Cu3Au-type CrPt₃ (+1.5% equibiaxial strain in (110)) was studied in v2-sregTM, where its density of electronic states g(E) within roughly 0.2 eV on either side of the Fermi level equals 1.225 states/eV per atom, its mean magnitude of the group velocity on the Fermi surface equals 2.832 10⁵ m/s, its spin polarisation near the Fermi level equals 51.52 % and its highest spin moment of any atom equals 2.877 μB. When unstrained CrPt3 (Pm-3m) is measured, the ordered moment is 2.88 μB (for Cr, polarized neutron diffraction).
Within r2SCAN+rVV10, U₂AuSb₄ in P4̄m2 is found to have a U 6d electron count per atom (filled states) of 2.7, a U 5f electron count per atom (filled states) of 3.0, a normalized first moment of the occupied U 5f projected density of states about E_F of -0.70 eV, an Au 5d electron count per atom (filled states) of 9.5, a normalized first moment of the occupied Au 5d projected density of states about E_F of -5.38 eV and a Sb 5s electron count per atom (filled states) of 1.5.
Within r2SCAN+rVV10 with HSE06 band edges, an Y_Cu center in BaYCuTe₃ in Cmcm (in the growth limit that most favours this defect) (remark: further charges may be stable) is found to have a formation energy at the VBM for charge state +2 of 1.20 eV, a formation energy at the VBM for charge state +1 of 2.25 eV and a formation energy at the VBM for charge state 0 of 3.38 eV.
Within r2SCAN with spin–orbit coupling, ordered HgTe₀.₈S₀.₂ in R3m (remark: The undoped crystal's own electrons and holes change the coefficient by 10 μV/K or more up to 10¹⁹ per cm³ at 300 K, up to 10²⁰ at 600 K and up to 10²⁰ at 900 K, and the second set's often at heavier doping and lower temperature too. Those values, of which some even have their sign reversed, hang on the gap, and on giving electrons and holes the same relaxation time. r2SCAN usually makes a gap too narrow) is found to have a thermoelectric power of the undoped crystal parallel to the a axis at 300 K of 25 μV K⁻¹ and a thermoelectric power of the undoped crystal parallel to the a axis at 900 K of 1 μV K⁻¹.
cubic SrTe(100) with a delafossite PtCoO₂(0001) overlayer was studied in r2SCAN+rVV10, where its closest atomic contact across the interface equals 2.59 Å and its potential step due to the interface dipole equals 2.48 eV.
P-type carriers in BaSO₄ (barium sulphate) in Pnma was studied in HSE06 with spin–orbit coupling (remark: The holes are so heavy that they may hop rather than move in bands, which the calculation assumes), where its Seebeck coefficient S at T = 900 K and doping concentration 1e+18 cm⁻³ equals 908 μV K⁻¹, its Seebeck coefficient S at T = 900 K and doping concentration 1e+19 cm⁻³ equals 710 μV K⁻¹, its Seebeck coefficient S at T = 900 K and doping concentration 1e+20 cm⁻³ equals 511 μV K⁻¹ and its Seebeck coefficient S at T = 900 K and doping concentration 1e+21 cm⁻³ equals 314 μV K⁻¹.
Within r2SCAN+rVV10 shifted to the HSE06 gap, KAgUS3 in Cmcm is found to have a calculated optical absorption onset relative to E_g of 0.23 eV, a photon energy at which the direct absorption coefficient reaches 10 μm⁻¹ of 2.60 eV, a direct-transition absorption coefficient α(589 nm) of 0.00 per μm and an ideal PCE at 0.5 μm absorber thickness (direct transitions only) of 12.3 %.
BaCu₃Ge₂ in C2/m was studied in r2SCAN, where its Ge 4p electron count per atom (filled states) equals 3.5 and its normalized first moment of the occupied Ge 4p projected density of states about E_F equals -2.76 eV.
Within r2SCAN+rVV10 with HSE06 band edges, Fm-3m GeTe(100) on P-43m Cu3TaTe4(100) is found to have a valence band offset E_v(GeTe) − E_v(Cu₃TaTe₄) of 0.96 eV and a conduction band offset E_c(GeTe) − E_c(Cu₃TaTe₄) of -0.39 eV.
tetragonal Ca₄Sb₂O(001) with an orthorhombic Nb₅B₆(010) overlayer was studied in r2SCAN+rVV10, where its closest atomic contact across the interface equals 2.81 Å and its potential step due to the interface dipole equals 1.29 eV.
Within r2SCAN, LuCuOS in P4/nmm is found to have a mean Bader effective charge Q_B of Lu of 2.14 e, a mean Bader effective charge Q_B of Cu of 0.42 e, a mean Bader effective charge Q_B of O of -1.39 e and a mean Bader effective charge Q_B of S of -1.17 e.
Within r2SCAN, BaPb in Cmcm is found to have a Ba 5d partial density of states at the Fermi level per eV per Ba atom of 0.27, a Pb 6s partial density of states at the Fermi level per eV per Pb atom of 0.026 and a Pb 6p partial density of states at the Fermi level per eV per Pb atom of 0.20.
V₃CrRu₄ in Pmmm was studied in r2SCAN, where its L* (CIELAB colour) equals 82, its colour parameter a* equals 0.00, its b* equals -2 and its CIE 1976 a,b chroma equals 2.
NaLi2LaP2 in P-3m1 was studied in PBEsol (remark: doubtful), where its mean high-frequency relative permittivity equals 10.91, its average lattice thermal conductivity at 300 K equals 3.125 W/m·K, its lattice thermal conductivity perpendicular to the c axis at 300 K equals 3.737 W/m·K, its c-axis κ_lat at 300 K equals 1.900 W/m·K, its direction-averaged lattice contribution to the thermal conductivity at 300 K with every element isotopically pure equals 3.142 W/m·K and its isotropically averaged refractive index n(λ → ∞) equals 3.303.
Within r2SCAN, a random solid solution of Cu₃As₀.₅Fe₀.₅S₄ in I4̄2m is found to have a mixing energy per atom (ΔE_mix) of -2.0 meV atom⁻¹, a regular-solution coefficient of the mixing energy of -0.064 eV per shared site, a net magnetic spin moment μ_spin of 0.19 μB/atom, a density ρ of 4.46 g/cc and a relative volume of mixing ΔV_mix/V_Vegard of 0.0 %.
ZnV2O6 in C2 was studied in PBEsol (remark: doubtful: this method may have relaxed the cell to another structure than the given one; without LO-TO splitting), where its highest Γ-point phonon frequency equals 984 cm^-1. In the lab, ZnV2O6 (C2/m) shows a highest zone-centre phonon of 914 cm⁻¹ (powder, Raman).